Computed values

potassium lutetium tetrafluoride [P4/mmm] by r2SCAN -> ρ_calc 5.44 g/cm^3, decomposition energy (negative if stable) 35 meV atom⁻¹, cohesive energy per atom 5.36 eV/atom; vs expt.: KLuF4 (phase not stated): density 5.2 g/cm³
Nb₂B [P-3m1] by SevenNet-0 (machine-learned potential) -> volume per atom 15.0 Å^3/atom
potassium ferrate(V) [I-42m] by PBE -> ρ_calc 2.53 g/cm^3, decomposition energy (negative if stable) 17 meV atom⁻¹, cohesive energy per atom 3.92 eV/atom
LiCaAlN2 [P21/c] by r2SCAN -> high-frequency dielectric constant 4.82, min ω_opt(Γ) 136 1/cm, ω_max(Γ) with LO–TO splitting 773 1/cm
VSi₅C₆ [P3m1], no spin by PBEsol -> unit-cell edge length a 3.085 Å, c lattice constant 15.35 Å, ρ_calc 3.457 g/cm^3, avg. NN distance rNN 1.892 Å
B2 HfRu [Pm-3m] by PBE -> formation energy per atom -0.77 eV/atom; vs expt.: formation enthalpy -183.6 kJ/mol (calorimetry)
LaPt2Al [Cmcm] by PBEsol -> formation energy per atom -1.09 eV/atom
KAuH₂ [I4/mcm] by r2SCAN+rVV10 -> calculated band gap Eg 0.93 eV
Pb₂HgO₂F₂ [C2/m] by rev-vdW-DF2 -> ρ_calc 8.27 g/cm^3
zinc-blende aluminium arsenide by PBEsol -> low-frequency dielectric constant 11.6; vs expt.: static permittivity 10 (zincblende)
Cs₂RbAuGe₄ [Pmmn] by r2SCAN with spin-orbit coupling -> valence-band-edge spin splitting calculated with r²SCAN 0.000 meV, valence-band-edge Rashba constant calculated with r²SCAN 0.00 eV Å, CBM spin splitting (r2SCAN) 0.000 meV, αR (CBM, r2SCAN) 0.00 eV Å, r2SCAN VBM valley splitting 0.000 meV
TlYTe₂ [I4/mcm] by GW (G0W0@PBE) -> calculated band gap Eg 1.78 eV
Cu3Au-type PdCu₃, on the lattice of AuCu3 by PBEsol -> avg. NN distance rNN 2.627 Å, avg. NN distance at the Pd site (12 neighbors) 2.627 Å
rock-salt hafnium(III) nitride [Fm-3m], -0.8% uniaxial strain along [110] by PBEsol -> lowest zone-centre optic mode frequency (negative when imaginary) 501.3 1/cm, electron-phonon interaction constant lambda 0.716, 300 K electron mean free path 6.124 nm
SO3 [P21/c] by r2SCAN+rVV10 -> volume per atom 12.7 Å^3/atom; vs expt.: volume 13.78 Å³/atom (diffraction)
CuGaAsBr [I2₁2₁2₁], -0.75% uniaxial strain along [100] by PBE -> unit-cell edge length a 5.803 Å, cell parameter along the b axis 5.988 Å, c lattice constant 11.44 Å, ρ_calc 4.812 g/cm^3, avg. NN distance rNN 2.445 Å, shortest Cu–neighbor distance in the first coordination shell 2.352 Å